{"compound": "YMnCoC₂", "space_group": "I4̄m2, #119", "method": "r²SCAN", "maximum local spin magnetic moment μ_spin within a sphere [μB]": 1.08}
{"compound": "tetragonal WO3", "space_group": "P4/ncc", "system": "(100) surface, ending in half a plane of WO over O, from the bulk band edges", "measured": "WO3 (P21/c): surface electron affinity 6.4 eV", "method": "HSE06", "conduction band minimum below the vacuum level [eV]": 7.16}
{"compound": "Y2PtZn", "space_group": "P21/m", "system": "(10-1) surface", "method": "r²SCAN", "work function Φ [eV]": 3.48}
{"compound": "BiAsSe", "space_group": "Pnma, #62", "method": "r2SCAN+rVV10", "K/μ": 1.39, "longitudinal acoustic velocity [km/s]": 3.00, "transverse sound velocity [km/s]": 1.82, "average sound velocity [km/s]": 2.01, "θ_Debye [K]": 201, "glass limit of κ_lat [W m⁻¹ K⁻¹]": 0.42}
{"compound": "Sr6SbP3", "space_group": "P21/m", "method": "r2SCAN+rVV10", "V/N [Å³ per atom]": 34.0}
{"compound": "Cs₂Mg₃SiAs₄", "space_group": "C222, #21", "method": "r2SCAN+rVV10", "E_above_hull [meV atom⁻¹]": 0.0, "cohesive energy [eV atom⁻¹]": 3.14, "theoretical density [g/cm^3]": 3.96}
{"compound": "Ta₅W", "space_group": "P3̄m1, #164", "system": "under 4 GPa pressure", "method": "r²SCAN", "remark": "without LO-TO splitting", "highest-frequency Γ mode without LO–TO splitting [cm^-1]": 184}
{"compound": "Sr(N₃)Cl", "space_group": "P2₁/m, #11", "method": "r²SCAN", "computed Eg^dir [eV]": 4.90}
{"compound": "CeOs2Si2", "space_group": "I4/mmm", "method": "r²SCAN", "magnetization [T]": 0.13, "spin polarization at the Fermi level [%]": 41}
{"compound": "V₃Rh₃Co₂", "space_group": "Immm, #71", "method": "PET-OMat-S (machine-learned potential)", "bulk modulus [GPa]": 214}
{"compound": "orthorhombic Sr2Ge", "space_group": "Pnma", "method": "r²SCAN", "static dielectric constant κ": 24.9}
{"compound": "C8H18I4Si2", "space_group": "P-1", "method": "r2SCAN+rVV10", "electron effective mass mn* (density of states) [m0]": 1.6, "effective density of states for electrons at T = 300 K [cm⁻³]": 5.1e+19, "energy of the next conduction band above the lowest one [eV]": 0.63, "hole effective mass mh* [m0]": 1.3, "m*_DOS,h [m0]": 1.4, "effective density of states at the valence band edge at 300 K [cm⁻³]": 4.2e+19}
{"compound": "SrTiO3/PbSn0.5Ti0.5O3 on SrTiO3(001)", "method": "a dielectric-dependent hybrid + spin-orbit coupling", "valence-band offset (SrTiO₃ minus PbSn₀.₅Ti₀.₅O₃) [eV]": -0.685, "computed bandgap of SrTiO₃ [eV]": 3.45, "computed bandgap of PbSn₀.₅Ti₀.₅O₃ [eV]": 3.08}
{"compound": "PtCu₂Zn", "space_group": "I4̄m2, #119", "method": "r²SCAN", "remark": "metallic, and in good metals electrons carry most of the heat", "K/μ": 3.12, "longitudinal acoustic velocity [km/s]": 4.52, "transverse sound velocity [km/s]": 2.14, "average sound velocity [km/s]": 2.41, "θ_Debye [K]": 305, "glass limit of κ_lat [W m⁻¹ K⁻¹]": 0.89}
{"compound": "amorphous Fe77B13Co10", "method": "r²SCAN", "remark": "a learned potential made the glass; this method failed its lab check", "κL(300 K) [W m⁻¹ K⁻¹]": 0.98}
{"compound": "Mn₃Zn", "space_group": "P4/mmm, #123", "method": "r²SCAN", "slope of ln(magnetic moment) vs. ln(volume)": 0.59, "hydrostatic bulk modulus [GPa]": 85.2}
{"compound": "KCa₂Nb₃O₁₀", "space_group": "P2₁/m, #11", "method": "r2SCAN shifted to the HSE06 gap", "refractive index na at 589 nm": 2.07, "refractive index along the b axis at 589 nm": 2.08, "refractive index along c* at a wavelength of 589 nm": 2.12}
{"compound": "10H-SiC", "space_group": "P3m1, #156", "system": "point defect B_C, 1a site at (0, 0, 0.48)", "measured": "SiC (4H, P63mc): defect level above the valence band 0.35 eV (for B, acceptor, shallow level); SiC (6H, P63mc): defect level above the valence band 0.39 eV (for B, acceptor, thermal ionisation)", "method": "HSE06", "E(0/+1) - E_VBM [eV]": 0.10, "E_CBM - E(0/+1) [eV]": 2.80, "E(−1/0) - E_VBM [eV]": 0.93, "E_CBM - E(−1/0) [eV]": 1.97}
{"compound": "Ca₂NpO₄", "space_group": "Pbam, #55", "method": "r²SCAN", "net spin moment [Bohr magnetons per atom]": 0.00}
{"compound": "orthorhombic beta-NaVO(PO₄)", "method": "r2SCAN+U", "Vzz at the Na nucleus [×10²¹ V/m²]": -1.02, "asymmetry parameter η of the Na EFG tensor": 0.43, "Na quadrupolar coupling constant CQ (absolute value) [MHz]": 2.56, "maximum sodium nuclear quadrupole resonance (NQR) frequency [MHz]": 1.32, "Vzz at the V nucleus [×10²¹ V/m²]": 5.42, "asymmetry parameter η of the V EFG tensor": 0.22}
{"compound": "BaFe(SeO₄)₂", "space_group": "P1̄, #2", "method": "r2SCAN+U", "elastic stiffness C24 [GPa]": -12.8, "elastic stiffness C25 [GPa]": 1.2, "elastic stiffness C26 [GPa]": 1.8, "elastic stiffness C34 [GPa]": 0.1, "elastic stiffness C35 [GPa]": 0.1, "elastic stiffness C36 [GPa]": 0.2}
{"compound": "BaLa2MgRu", "space_group": "P4/mmm", "method": "r²SCAN", "number of electrons per f.u. not assigned to any atom": 0.05}
{"compound": "Ba₂Ni₄Ga₃Si", "space_group": "P4̄m2, #115", "method": "r²SCAN", "mean Bader effective charge QB of Ba [e]": 1.24, "mean Bader effective charge QB of Ni [e]": -0.57, "mean Bader effective charge QB of Ga [e]": -0.08, "mean Bader effective charge QB of Si [e]": 0.02}
{"compound": "In2Al5Sb7", "space_group": "R3m", "method": "r²SCAN", "lowest zone-center optical phonon frequency (negative if imaginary) [cm^-1]": 25.18, "κl,avg (300 K) [W m⁻¹ K⁻¹]": 17.52, "basal-plane (⊥ c) lattice thermal conductivity at T = 300 K [W m⁻¹ K⁻¹]": 20.80, "phonon thermal conductivity along the c-axis at 300 K [W m⁻¹ K⁻¹]": 10.94, "Tr(κL)/3 at 300 K with zero isotopic mass variance [W m⁻¹ K⁻¹]": 17.86}
{"compound": "HfZr2Al", "space_group": "P4/mmm", "method": "r²SCAN", "ε′(633 nm)": 1.0, "ε″(633 nm)": 22}
{"compound": "trigonal Cr₅S₆", "measured": "volume 16.21 Å³/atom (diffraction)", "method": "r²SCAN", "V/N [Å³ per atom]": 16.6}
{"compound": "NiAs-type IrSb", "method": "r2SCAN+rVV10", "elastic shear modulus [GPa]": 70, "Young's modulus [GPa]": 186}
{"compound": "Zn2PCl", "space_group": "I-42d", "method": "r²SCAN", "V/N [Å³ per atom]": 21.9}
{"compound": "Cs₂HAsO₄·2H₂O", "space_group": "P2₁/c, #14", "method": "HSE06", "ε_inf": 2.41, "refr. index": 1.55, "n_max − n_min": 0.012, "below-gap reflectance": 0.047, "electronic dipole polarizability [Å³ per formula unit]": 15.4}
{"compound": "C11b Cr₂Al", "space_group": "I4/mmm, #139", "system": "under biaxial strain of -1.6% in the (110) plane", "method": "HSE06", "V/N [Å³ per atom]": 11.9}
{"compound": "NiPt₂Cu₄", "space_group": "P1, #1", "method": "r²SCAN", "formation energy per atom [eV atom⁻¹]": -0.07}
{"compound": "Pm-3m KZnF3(100) on Fd-3m Ge(100)", "method": "r2SCAN+rVV10", "interface separation energy [J/m^2]": 0.84, "minimum distance across the interface d_min [Å]": 2.24, "interface dipole [eV]": -0.37}